Computed values

Formula; Symmetry; System; Method; Calculated min. direct gap [eV]; experimental value
rhombohedral NaAuF6; R-3m; pressurized to 1.5 GPa; DFT (PBEsol); 2.034; -
monoclinic ordered BiSbSe0.5Te2.5; Cm; shear strain of +4.5% between the [100] and [010] directions; r2SCAN meta-GGA; 0.331; -
monoclinic C2H4N2Te2; P21/c; -; r2SCAN meta-GGA; 1.249; -
Al2CS; I-42d; -; WC; 1.573; -
1T-HfSe2; P-3m1; -0.5% uniaxial strain along [11-20]; CAM-B3LYP; 4.763; unstrained HfSe2 (1T, P-3m1): smallest direct gap = 2.02 eV (reflectivity)
cubic SiN2; Pa-3; +2% strain along [111], no Poisson relaxation; HSE06 hybrid DFT; 7.106; -
tetragonal ordered In0.25Ga0.5Al0.25Sb; P-42m; under biaxial strain of -1% in the (001) plane; GW (G0W0@r2SCAN); 0.924; -
cubic ordered Mg0.25Cd0.75O; P-43m; under uniaxial strain of -1.5% in the [110] direction; HLE16; 2.173; -